Formula  Space group  System  Theory  Remark  Result  lab value
DySI  Pmmn, no. 59  for T = 300 K  r²SCAN+rVV10  -  lattice contribution to the thermal conductivity parallel to a 3.4 W/m·K; lattice contribution to the b-axis thermal conductivity 2.9 W/m·K; κL along c 0.44 W/m·K  -
Nb2MnPd (110)  P4/mmm, no. 123  8.1 Å thick  BLYP  -  work function 3.5 eV  -
ZnYSn2  I4/mmm, no. 139  -  PET-OMat-S (machine-learned potential)  without LO-TO splitting  top zone-centre optical mode 175 1/cm  -
Sc5ZrN4  P2/m, no. 10  -  r²SCAN+rVV10  -  crystal density 4.36 g/cc; energy above the convex hull of competing phases 39 meV/atom; atomisation energy per atom 6.40 eV/atom; DOS at EF 0.30 per eV per atom  -
Au2InAl  P2_1/m, no. 11  -  r2SCAN  -  N(EF) with SOC 0.26 per eV per atom  -
BaY2Se4  Pnma, no. 62  -  r²SCAN+rVV10  -  crystal density 5.21 g/cc; energy above the convex hull of competing phases -73 meV/atom; atomisation energy per atom 5.43 eV/atom  density 5.17 g/cm³ (CaFe2O4 type, X-ray)
KCaF3  Pnma  -  r2SCAN  -  hull distance 1 meV/atom; atomisation energy per atom 4.83 eV/atom; crystal density 2.73 g/cc  KCaF3 (Pnma): density 2.67 g/cm³ (single crystal, laser host, lightly Yb-doped)
Ca4In3  R-3m  -  r2SCAN  -  formation energy per atom -0.5 eV/atom  -
Ac2SiBr2  P-3m1, no. 164  two-dimensional crystal, layer count 3  r²SCAN+D3(BJ)-ATM  -  surface ionisation energy 4.7 eV  -
ZnAl10O16  R3m  interstitial H  r²SCAN with HSE06 band edges  further charges may be stable  trap level Et − Ev (-/+) 4.97 eV; trap depth Ec − Et (-/+) 1.43 eV  -
Pb2MnO4  P-42_1c, no. 114  -  HSE06  -  magnitude of the largest Mn magnetic moment within atomic spheres 2.63 μ_B  -
Ba3Sn4Ge2 (01-12)  P-3m1, no. 164  -  r2SCAN  -  work function 3.4 eV  -
Al5Si  P-62m, no. 189  -  r2SCAN  -  Al 3p contribution to N(EF) in states per eV per Al atom 0.24; Si 3p contribution to N(EF) in states per eV per Si atom 0.34  -
Nb2Co3B2  C2/m, no. 12  -  r2SCAN  -  elastic shear modulus 154 GPa; elastic modulus 381 GPa; Poisson's ratio σ 0.24; crystal density 8.37 g/cc; bulk modulus of elasticity 246 GPa; universal anisotropy index (5G_V/GR + KV/KR − 6) 0.43  -
BaIrO3 (barium iridium trioxide)  Pm-3m, no. 221  -  LDA  -  magnetic moment 0.0 μB/atom  BaIrO3 (9-layer polytype, C2/m): saturation moment per atom 0.006 μB (5 K, magnetisation)
Cs2BaCaZnSe4  Cm  -  r2SCAN  -  average distance between Zn and its 4 nearest neighbours 2.613 Å; average distance between Ca and its 4 nearest neighbours 2.776 Å  -
SrPbF6 (strontium hexafluoroplumbate(IV))  R-3, no. 148  -  HSE06+BSE  -  Eb (lowest direct exciton) 3.292 eV; lowest bright exciton energy 3.408 eV; 589 nm refractive index with excitonic contributions included 1.550  -
YFe2GeSi  I4mm  +1.5% biaxial strain in the (001) plane  HSE06  doubtful: it relaxed to a cell whose proportions differ from the given one's by over 8%  magnetic moment 1.1 μB/atom  -
CuAu6  R-3m, no. 166  -  r2SCAN  -  main component Vzz of the EFG tensor at Cu -0.15 ×10²¹ V/m²; EFG asymmetry parameter η at the Cu site 0.00; Cu NQCC (absolute value) 0.800 MHz; highest zero-field quadrupole resonance frequency of the Cu nuclei 0.400 MHz  -
Zr2AsSe6  C2/m, no. 12  -  r²SCAN+rVV10  -  main component Vzz of the EFG tensor at Zr -2.01 ×10²¹ V/m²; EFG asymmetry parameter η at the Zr site 0.28; Zr NQCC (absolute value) 8.53 MHz; highest zero-field quadrupole resonance frequency of the Zr nuclei 2.52 MHz; main component Vzz of the EFG tensor at As 4.33 ×10²¹ V/m²; EFG asymmetry parameter η at the As site 0.13  -
NiRu3Co2  Amm2, no. 38  -  r2SCAN  -  atomic volume 12 Å³ per atom  -
CsCl-type GdCd  Pm-3m  155Gd Mössbauer spectrum  r2SCAN  -  Gd Mössbauer isomer shift with respect to a source in SmPd3 0.33 mm/s; nuclear quadrupole coupling constant of gadolinium 0.00 mm/s  -
BiSiTe3  P-31m, no. 162  -  r2SCAN  -  electron-phonon contribution to the band gap temperature coefficient at 300 K (fixed lattice) -0.37 meV/K; electron-phonon zero-point renormalization of the band gap (fixed lattice) -46 meV; phonon-induced band gap shift at 300 K (fixed lattice, including zero-point motion) -135 meV  -
ZnN2H4Te  P2_1, no. 4  -  r²SCAN and r²SCAN+rVV10  signs depend on the cell's orientation  linear electro-optic coefficient r52 0.05 pm/V; linear electro-optic coefficient r43 0.04 pm/V  -